[DFT-HSE06] Ga2Se5 [I4/m]: calculated band gap = 2.39 eV
[an optimally tuned hybrid with spin-orbit coupling] GaAl2N3 [Cmc21]: calculated band gap = 5.44 eV; vs expt.: GaAl2N3 (alloy, P63mc): band gap 4.87 eV (film, optical transmittance and reflectance)
[DFT (LDA)] LaSc4 [I4/mmm], uniaxial [001] strain of -1.2%: calculated band gap = 0.00 eV
[r2SCAN+rVV10] NH4Eu(SO4)2 [P21/c]: calculated band gap = 0.54 eV
[DFT-HSE06] Li3CoMn2O6 [C2]: calculated band gap = 2.68 eV
[DFT-HSE06] MnTe (manganese telluride) [P63/mmc] (remark: not the ground state): calculated band gap = 0.00 eV; vs expt.: band gap 1.3 eV (roughly, an indirect gap, at liquid-helium temperature, on a bulk sample)
[DD-r2SCANH] Ge2TiSiO8 [Pmmm]: calculated band gap = 3.61 eV
[r2SCAN+U] Ni2Si(P2O7)2 [C2/c]: calculated band gap = 4.46 eV
[HSE06+D3] C7H5As [Pc]: calculated band gap = 3.26 eV
[DFT-HSE06] Rb2AgTaS4 [Fddd]: calculated band gap = 3.50 eV
[DFT-HSE06] Rb2Si2O5 (rubidium disilicate) [C2/c]: calculated band gap = 5.78 eV
[r2SCAN+U+rVV10] Rb2VCl5F [I4mm]: calculated band gap = 1.41 eV
[DFT-HSE06] Pb2ZnSTe2 [I4/mmm], same cell size and shape as Pb2CdSTe2: calculated band gap = 0.71 eV
[DFT-HSE06] ErPdAsP [P4/nmm]: calculated band gap = 0.00 eV
[DFT (LDA)] Ba3CaTe4 [P4/mmm]: calculated band gap = 1.20 eV
[DFT-HSE06] WC-type molybdenum phosphide, uniaxial [1-100] strain of +2.4%: calculated band gap = 0.00 eV; vs expt.: unstrained MoP (P-6m2): band gap 0 eV (a metal, no gap)
[PBEsol+SOC] UBi (uranium monobismuthide) [Pm-3m]: calculated band gap = 0.00 eV
[OFR2] ScTiCo2 [P4/mmm]: calculated band gap = 0.00 eV
[DFT-r2SCAN] Li2HgSiO4 [I-42m]: calculated band gap = 1.70 eV
[DFT-HSE06] MgIn2ZrN4 [I-42m]: calculated band gap = 2.43 eV
[DFT-r2SCAN] FrPaO3 [Fd-3m]: calculated band gap = 2.98 eV
[DFT-HSE06] YCuZnAl2 [I4mm]: calculated band gap = 0.00 eV
[DFT-HSE06] Be3Zn3TeSe5 [Cm]: calculated band gap = 2.89 eV
[DFT-r2SCAN] Li2BaGeSe2S2 [Fmm2], same cell size and shape as Li2PbGeSe2S2: calculated band gap = 2.11 eV